Simulation summary

We ran r2SCAN on TiTa2Fe2GeC3 (P4/mmm) and found that its maximum local moment m_max is 2.04 μB, its spontaneous magnetization is 0.00 T, its Fermi-level spin polarization magnitude is 0.00 % and its energy by which FM order is favored over the best competing order is -30.4 meV per magnetic atom.
We ran r2SCAN on Mn3RuSi (P212121) and found that its maximum local moment m_max is 3.65 μB, its spontaneous magnetization is 0.00 T, its Fermi-level spin polarization magnitude is 0.00 % and its energy by which FM order is favored over the best competing order is -147 meV per magnetic atom.
When Ba24SnNb15O64 (R3m) is calculated with r2SCAN (remark: the magnetic order is undecided), the maximum local moment m_max is 0.33 μB, the spontaneous magnetization is 0.01 T and the Fermi-level spin polarization magnitude is 91 %.
We ran r²SCAN+U on Ca3YbVO5 (Cm) and found that its maximum local moment m_max is 2.26 μB, its spontaneous magnetization is 0.00 T and its energy by which FM order is favored over the best competing order is -11 meV per magnetic atom.
When Mn2FeMoO6 (Pna21) is calculated with r²SCAN+U, the maximum local moment m_max is 4.04 μB, the spontaneous magnetization is 0.10 T and the energy by which FM order is favored over the best competing order is -79.6 meV per magnetic atom. In the lab, Mn2FeMoO6 (R3) shows an ordered moment of 4 μB (for Mn, 10 K, powder neutron diffraction).
We ran r2SCAN on Ti2FeRu4RhB2 (P2/m) and found that its maximum local moment m_max is 3.20 μB, its spontaneous magnetization is 0.02 T, its Fermi-level spin polarization magnitude is 4 % and its energy by which FM order is favored over the best competing order is -39 meV per magnetic atom. When Ti2FeRu4RhB2 (P4/mbm) is measured, the saturation moment per atom is 0.06 μB.
When AgVO2(NO3) (P21/m) is calculated with r²SCAN+U+rVV10 (remark: the magnetic order is undecided), the maximum local moment m_max is 0.74 μB, the spontaneous magnetization is 0.12 T and the energy by which FM order is favored over the best competing order is 0.0 meV per magnetic atom.
We ran r²SCAN+U+rVV10 on Cs2NiO2 (I4/mmm) and found that its maximum local moment m_max is 1.34 μB, its spontaneous magnetization is 0.00 T and its energy by which FM order is favored over the best competing order is -4 meV per magnetic atom.
When CoNiPd4Si3 (Amm2) is calculated with r2SCAN (remark: the magnetic order is undecided), the maximum local moment m_max is 1.74 μB, the spontaneous magnetization is 0.16 T, the Fermi-level spin polarization magnitude is 68 % and the energy by which FM order is favored over the best competing order is -12 meV per magnetic atom.
We ran r2SCAN on Zn2FeAl3O8 (R-3m) and found that its maximum local moment m_max is 3.93 μB, its spontaneous magnetization is 0.00 T and its energy by which FM order is favored over the best competing order is -19 meV per magnetic atom.
We ran r2SCAN on CrAs (P63/mmc) and found that its maximum local moment m_max is 2.83 μB, its spontaneous magnetization is 0.00 T, its Fermi-level spin polarization magnitude is 0.00 % and its energy by which FM order is favored over the best competing order is -25 meV per magnetic atom. As measured, CrAs (MnP type, Pnma) has an ordered moment of 1.7 μB (for Cr, double helical order). As measured, CrAs (zincblende, F-43m) has a saturation magnetisation of 0.704 T.
We ran r2SCAN on NaSr4GdAg6(AsO4)6 (P-1) (remark: the magnetic order is undecided) and found that its maximum local moment m_max is 6.86 μB, its spontaneous magnetization is 0.13 T and its energy by which FM order is favored over the best competing order is 0.0 meV per magnetic atom.
When Mg2RuO4 (P4122) is calculated with r2SCAN, the maximum local moment m_max is 1.22 μB, the spontaneous magnetization is 0.00 T and the energy by which FM order is favored over the best competing order is -3 meV per magnetic atom.
We ran r2SCAN on Fe3Rh4Sn (Im-3m) and found that its maximum local moment m_max is 3.43 μB, its spontaneous magnetization is 0.00 T, its Fermi-level spin polarization magnitude is 0.00 % and its energy by which FM order is favored over the best competing order is -9 meV per magnetic atom.
When CoTi2Te5 (P3m1) is calculated with r²SCAN+rVV10 (remark: the magnetic order is undecided), the maximum local moment m_max is 0.75 μB, the spontaneous magnetization is 0.02 T, the Fermi-level spin polarization magnitude is 17 % and the energy by which FM order is favored over the best competing order is 0.0 meV per magnetic atom.
When dolomite-type MnSn(BO3)2 is calculated with r²SCAN+U, the maximum local moment m_max is 4.33 μB, the spontaneous magnetization is 0.00 T and the energy by which FM order is favored over the best competing order is -1 meV per magnetic atom. Experimentally, MnSn(BO3)2 (R-3) has a saturation moment per atom of 0.502 μB (powder, in a saturating field, 1.8 K, saturation magnetization in fields up to 14 T).
We ran BEEF-vdW on Ni5PtZn2 (I4/mmm) and found that its maximum local moment m_max is 0.53 μB, its spontaneous magnetization is 0.30 T, its Fermi-level spin polarization magnitude is 52 % and its energy by which FM order is favored over the best competing order is 25 meV per magnetic atom.
When MnV2O6 (C2/c) is calculated with r²SCAN+U, the maximum local moment m_max is 4.11 μB, the spontaneous magnetization is 0.46 T and the energy by which FM order is favored over the best competing order is 3 meV per magnetic atom.
When MnTiN2 (P4/nmm) is calculated with r2SCAN, the maximum local moment m_max is 3.45 μB, the spontaneous magnetization is 0.00 T, the Fermi-level spin polarization magnitude is 0.00 % and the energy by which FM order is favored over the best competing order is -96 meV per magnetic atom.
We ran r2SCAN on CrNiAs2 (P-3m1) and found that its maximum local moment m_max is 2.99 μB, its spontaneous magnetization is 0.00 T, its Fermi-level spin polarization magnitude is 0.00 % and its energy by which FM order is favored over the best competing order is -9 meV per magnetic atom.
We ran r²SCAN+U on VO (C2/m) and found that its maximum local moment m_max is 2.14 μB, its spontaneous magnetization is 0.00 T and its energy by which FM order is favored over the best competing order is -471 meV per magnetic atom.
When NiMn2Sb2O10 (P42/mnm) is calculated with r²SCAN+U, the maximum local moment m_max is 2.55 μB, the spontaneous magnetization is 0.00 T and the energy by which FM order is favored over the best competing order is -7 meV per magnetic atom.
We ran r²SCAN+U on CaCu2O3 (Cmmm) and found that its maximum local moment m_max is 0.59 μB, its spontaneous magnetization is 0.00 T and its energy by which FM order is favored over the best competing order is -167 meV per magnetic atom. In experiments on CaCu2O3 (Pmmn), the ordered moment is 0.2 μB (for Cu).
When spinel Cu2GeO4 is calculated with r²SCAN+U+rVV10, the maximum local moment m_max is 0.72 μB, the spontaneous magnetization is 0.00 T and the energy by which FM order is favored over the best competing order is -13 meV per magnetic atom. Measurements on Cu2GeO4 (I41/amd) find an ordered moment of 0.89 μB (for Cu, 2 K, neutron powder diffraction).
We ran r2SCAN on Cu4NiGa3Te8 (P-4) and found that its maximum local moment m_max is 1.02 μB and its energy by which FM order is favored over the best competing order is -45 meV per magnetic atom.
When Hf2Ge8TaMoF32 (P-1) is calculated with r²SCAN+rVV10 (remark: the magnetic order is undecided), the maximum local moment m_max is 1.72 μB, the spontaneous magnetization is 0.05 T and the energy by which FM order is favored over the best competing order is 0.0 meV per magnetic atom.
When Ca2TiWO6 (P21/c) is calculated with r²SCAN+U, the maximum local moment m_max is 0.85 μB, the spontaneous magnetization is 0.00 T and the energy by which FM order is favored over the best competing order is -14 meV per magnetic atom.
We ran r2SCAN on MnInO3 (P63cm) and found that its maximum local moment m_max is 3.17 μB, its spontaneous magnetization is 0.27 T and its energy by which FM order is favored over the best competing order is -72 meV per magnetic atom. Measurements on it find an ordered moment of 3.25 μB (hexagonal manganite, for Mn, 1.5 K, neutron powder diffraction).
When Co20Si3B6 (Fm-3m) is calculated with r2SCAN, the maximum local moment m_max is 1.49 μB, the spontaneous magnetization is 0.94 T, the Fermi-level spin polarization magnitude is 24 % and the energy by which FM order is favored over the best competing order is 38 meV per magnetic atom.
When MnPoO3 (Pnma) is calculated with r²SCAN+U, the maximum local moment m_max is 4.23 μB, the spontaneous magnetization is 0.00 T and the energy by which FM order is favored over the best competing order is -27 meV per magnetic atom.
When Y2Tc2O7 (Fd-3m) is calculated with r2SCAN, the maximum local moment m_max is 1.70 μB, the spontaneous magnetization is 0.00 T and the energy by which FM order is favored over the best competing order is -49 meV per magnetic atom.
When Fe3Ir (P4/mmm) is calculated with OFR2, the maximum local moment m_max is 2.83 μB, the spontaneous magnetization is 2.11 T, the Fermi-level spin polarization magnitude is 8 % and the energy by which FM order is favored over the best competing order is 78 meV per magnetic atom.